DFT results

C8H8ClNO6 (P-1), 4 GPa by r2SCAN+D3(BJ) => calculated band-gap energy 2.41 eV
RbTl(SO4)2 (R32) by DFT-r2SCAN => calculated band-gap energy 2.72 eV
CuNbO3 (P-1) by DFT-HSE06 => calculated band-gap energy 2.32 eV [lab value: CuNbO3 (C2/m): band gap 1.89 eV (powder, diffuse reflectance)]
YNbO4 (C2/m) by HISS => calculated band-gap energy 5.77 eV [lab value: YNbO4 (monoclinic fergusonite, C2/c): band gap 4.55 eV (powder, UV-vis diffuse reflectance)]
Ga3P2Bi (P3m1) by DFT-HSE06 => calculated band-gap energy 0.00 eV
In4Se3 (Pnnm) by DFT-HSE06 => calculated band-gap energy 0.60 eV [lab value: band gap 0.62 eV (optical measurement)]
Ta3CoRu2 (Cmmm) by DFT-r2SCAN => calculated band-gap energy 0.00 eV
Mn3Fe6Ir3Ga4 (Cm) by DFT-r2SCAN => calculated band-gap energy 0.00 eV
Ruddlesden-Popper K3Zn2F7 by DFT-r2SCAN => calculated band-gap energy 4.92 eV
In7GaP2As6 (Pmm2), (001) in-plane biaxial strain of +1% by B3LYP => calculated band-gap energy 0.71 eV
B1 LiH, at the r²SCAN equilibrium geometry by r2SCANh => calculated band-gap energy 4.21 eV
Gd2AsBr2 (P-3m1) by DFT-HSE06 => calculated band-gap energy 0.00 eV
PdNiSb (F-43m), (1 1 0) surface, t_film = 6.2 Å by DFT-HSE06 => calculated band-gap energy 0.00 eV
NaRuPb2O6 (R3) by PBEsol+DMFT => calculated band-gap energy 0.00 eV
SrScInBr6 (P-31c) by DFT-HSE06 => calculated band-gap energy 3.01 eV
Ag18Au4Cd16Zn11S10 (P-4m2) by DFT-HSE06 => calculated band-gap energy 0.00 eV